Calculated properties

compound, symmetry, case, method, remark, result, measured
HgLi2Br4, Aem2, -, PET-OMAD-S (machine-learned potential), -, ΔH_f -1.2 eV per atom, -
AgNCO, R-3, at 4 GPa, r2SCAN, -, volume 15 Å3/atom, AgNCO (R-3) at ambient pressure: volume = 16.27 Å³/atom (diffraction)
CuPrGe2, Cmcm, -, r2SCAN, -, V_zz at the Cu nucleus -0.31 ×10²¹ V/m²; asymmetry parameter of the electric field gradient at Cu 0.94; abs(C_Q) for Cu 1.62 MHz; highest NQR transition frequency for Cu 0.923 MHz, -
YPd4Zn8, C2/m, "neutral Pd vacancy (site 2 of 2), 26-atom cell, from the pure elements", LDA, doubtful: it includes the strain energy of another functional's geometry, formation energy E_f 2.6 eV, -
CuTlAsBr6, C2, -, HSE06, -, calculated lowest direct bandgap 1.60 eV, -
TiCu3CsSe4, P2_1/m, -, HSE06, -, calculated lowest direct bandgap 2.44 eV; calculated SOC-corrected band gap 2.12 eV, -
Ga5Ru6Sc, Immm, -, r2SCAN, -, shear modulus 98.1 GPa; elastic modulus 254 GPa; Poisson coefficient 0.29; density 9.92 g/cm3; B 206 GPa; universal anisotropy index (5G_V/G_R + K_V/K_R − 6) 0.12, -
MnCdPoO6, P-31c, -, r2SCAN, -, magnetization M 0.0 μB/atom, -
ordered Cd0.8Zn0.2O, R3m, n-type carriers, r2SCAN with spin–orbit coupling, "The undoped crystal's own electrons and holes change the coefficient by 10 μV/K or more up to 10¹⁸ per cm³ at 300 K, up to 10¹⁹ at 600 K and up to 10¹⁹ at 900 K, and the second set's often at heavier doping and lower temperature too. Those values hang on the gap, and on giving electrons and holes the same relaxation time. r2SCAN usually makes a gap too narrow", thermoelectric power at 600 K and a carrier density of 1e+18 cm⁻³ -122 uV/K; thermoelectric power at 600 K and a carrier density of 1e+19 cm⁻³ -110 uV/K; thermoelectric power at 600 K and a carrier density of 1e+20 cm⁻³ -51 uV/K, -
Ac2CuSbTe5, Pnma, -, r2SCAN, -, shear modulus 17 GPa; elastic modulus 43 GPa, -
La11V4O26, P-1, -, r2SCAN+U, -, La 5d projected DOS at the Fermi level (states/eV per La atom) 0.025; La 4f projected DOS at the Fermi level (states/eV per La atom) 0.012; V 3d projected DOS at the Fermi level (states/eV per V atom) 1.53; O 2p projected DOS at the Fermi level (states/eV per O atom) 0.090, -
Ag2GeO3, P2_12_12_1, -, SevenNet-0 (machine-learned potential), -, volume 15 Å3/atom, -
InSeO4F, C2/m, -, r2SCAN, -, ΔE_hull 32 meV/atom; atomisation energy per atom 3.79 eV per atom; density 4.38 g/cm3, -
CdxMg1−xS (x = 0.9375)–InxAl1−xAs (x = 0.5625) heterointerface on a (110) Cd0.125Mg0.875Se substrate, -, -, HSE06 with spin–orbit coupling, this method failed a lab check: barrier for electrons, CBO (second layer − the first layer) 0.355 eV, -
Th2AmO6, P-3m1, -, r2SCAN, -, mean Th Bader volume 17.0 Å3; mean Am Bader volume 15.3 Å3; mean O Bader volume 13.0 Å3, -
GaC5NH5I3, P-1, -, r2SCAN with spin–orbit coupling, -, spin-orbit-induced spin splitting in the valence band 0.00 meV; linear spin-splitting coefficient for holes 0.00 eV Å; energy separation of the spin-split conduction bands 0.00 meV; linear spin-splitting coefficient of the conduction band 0.00 eV Å, -
Cs2S3, Cmc2_1, -, r2SCAN+rVV10, -, average frequency weighted by the Cs partial VDOS 58 1/cm; average frequency weighted by the S partial VDOS 205 1/cm, -
MgZn2P2, P-3m1, -, r2SCAN, -, shear modulus 43.6 GPa; elastic modulus 111 GPa; Poisson coefficient 0.27; density 4.17 g/cm3; B 79.5 GPa; universal anisotropy index (5G_V/G_R + K_V/K_R − 6) 0.71, -
wurtzite CdSe, -, +1% biaxial strain in the (10-10) plane, bond-order (force field), -, strain energy per atom 1.447 meV/atom; mean biaxial stress (tension positive) 0.864 GPa, -
Cu2RhSc, P4/mmm, -, PBEsol+SOC, -, electronic DOS in a window of about ±0.2 eV centered on the Fermi energy 0.186 states/eV per atom, -
PdMn2S4, Fd-3m, -, r2SCAN, -, volume scaling exponent of the magnetic moment 1.34; B 82.1 GPa, -
HfTiC, P4/mmm, (110) surface, r2SCAN, -, WF 3.8 eV, -
Al4Co25, I-43m, -, r2SCAN, -, magnetization M 1.5 μB/atom, -
AuAgCaBa, Amm2, -, r2SCAN, -, number of 5p electrons per barium atom in filled states 6.0; centre of gravity of the occupied Ba 5p states with respect to the Fermi energy -14.17 eV; number of 4d electrons per silver atom in filled states 9.9; centre of gravity of the occupied Ag 4d states with respect to the Fermi energy -5.22 eV; number of 5d electrons per gold atom in filled states 9.8; centre of gravity of the occupied Au 5d states with respect to the Fermi energy -4.59 eV, -
Pt6RhNi, P4/mmm, -, r2SCAN, -, volume scaling exponent of the magnetic moment 1.86; B 254 GPa, -
CoFeMgP2, I-4m2, -, r2SCAN, -, elastic stiffness constant C11 314 GPa; elastic stiffness constant C12 113 GPa; elastic stiffness constant C13 90.9 GPa; elastic stiffness constant C33 311 GPa; elastic stiffness constant C44 74.7 GPa; elastic stiffness constant C66 125 GPa, -
ZrCu4Zn4, I4/mmm, -, r2SCAN, -, Zr 4d projected DOS at the Fermi level (states/eV per Zr atom) 1.25; Cu 3d projected DOS at the Fermi level (states/eV per Cu atom) 0.13; Zn 3d projected DOS at the Fermi level (states/eV per Zn atom) 0.009, -
La4GeSbTe2, P2/m, -, r2SCAN+rVV10, -, bulk elastic modulus 59 GPa, -
ordered TiGe0.5Si1.5, Pmmn, -, PBEsol, -, bulk elastic modulus 135 GPa, -
Al5C3N, P6_3mc, -, r2SCAN+rVV10, -, volume 11 Å3/atom, volume = 11.22 Å³/atom (diffraction)
Ba6AsN2Br3, C2/m, -, HSE06, -, calculated band gap 2.0 eV, -
SrCuSbOSe2, P21/m, "F on O's site, in the growth that favours it most", r2SCAN with HSE06 band edges, -, defect formation energy of the 0 charge state for E_F at the valence band edge 1.40 eV; defect formation energy of the -1 charge state for E_F at the valence band edge 2.89 eV, -